First-principles data

crystal & space group & theory & result & expt. \\
\hline
La2Pt7Al12 & P-6 & DFT-r2SCAN & energy above the convex hull 24 meV/atom; cohesive energy 5.40 eV atom⁻¹; N(EF) 0.24 per eV per atom; γ_band 11.6 mJ/(mol K²); density ρ 9.03 g/cm³; spin-orbit-corrected formation energy per atom -1.065 eV atom⁻¹ & - \\
ScSbO4 & Cmmm & first-order quasi-harmonic phonons in HSE06 (with r²SCAN's k-mesh correction) & αL (directional avg., 300 K, HSE06) 4.2 ppm/°C; HSE06 mean CLTE, 300 K to 1000 K 5.6 ppm/°C; Grüneisen γ (300 K, HSE06) 0.90; HSE06-calculated thermal pressure slope αV·KT at 300 K 2.28 MPa/K; B_Reuss at 300 K from HSE06 179.7 GPa; Cp(300 K) from HSE06 109.8 J/(mol K) & - \\
VWTiRu & F-43m & PET-OMAD-S (machine-learned potential) & wavenumber of the lowest-lying optical phonon at the Brillouin zone centre (negative if imaginary) 187.2 1/cm; average linear thermal expansion coefficient at 300 K 6.943 ppm/°C; Gruneisen gamma at 300 K 1.752; CP(T = 300 K) 92.68 J/(mol K); entropy (298.15 K) 113.00 J/(mol K) & - \\
Sr3Ag4In7 & C2/m & DFT-r2SCAN & energy above the convex hull 25 meV/atom; cohesive energy 2.79 eV atom⁻¹; N(EF) 0.43 per eV per atom; γ_band 14.1 mJ/(mol K²); density ρ 6.98 g/cm³ & - \\
WZ aluminum arsenide (AlAs) & - & DFT-r2SCAN & average linear thermal expansion coefficient at 300 K 4.168 ppm/°C; Gruneisen gamma at 300 K 0.600; CP(T = 300 K) 44.00 J/(mol K); entropy (298.15 K) 53.36 J/(mol K) & AlAs (F-43m): Grüneisen parameter = 0.66 (high-temperature value, thermal expansion), heat capacity = 45.8 J/(mol K) (300 K), standard entropy = 60.25 J/(mol K) (298.15 K); AlAs (sphalerite, F-43m): linear thermal expansion coefficient = 5.2 10⁻⁶/K (300 to 1100 K, mean, from lattice parameter data) \\
thallium metavanadate (TlVO3) & Pbcm & DFT-r2SCAN & isochoric molar heat capacity at 50 K 39.5 J/(mol K); isochoric molar heat capacity at 100 K 61.0 J/(mol K); isochoric molar heat capacity at 200 K 84.0 J/(mol K); isochoric molar heat capacity at 298 K 97.0 J/(mol K); isochoric molar heat capacity at 600 K 114.5 J/(mol K); isochoric molar heat capacity at 1000 K 120.5 J/(mol K) & - \\
WMoTe4 & P-6m2 & r²SCAN+rVV10 & vibrational contribution to the entropy at 50 K 25.8 J/(mol K); vibrational contribution to the entropy at 100 K 78.0 J/(mol K); vibrational contribution to the entropy at 200 K 160.8 J/(mol K); vibrational contribution to the entropy at 298 K 216.0 J/(mol K); vibrational contribution to the entropy at 600 K 318.0 J/(mol K); vibrational contribution to the entropy at 1000 K 393.6 J/(mol K) & - \\
ZnInGaSn & F-43m & DFT-r2SCAN & energy above the convex hull 205 meV/atom; cohesive energy 2.29 eV atom⁻¹; N(EF) 0.42 per eV per atom; γ_band 3.96 mJ/(mol K²); density ρ 6.98 g/cm³; spin-orbit-corrected formation energy per atom 0.203 eV atom⁻¹ & - \\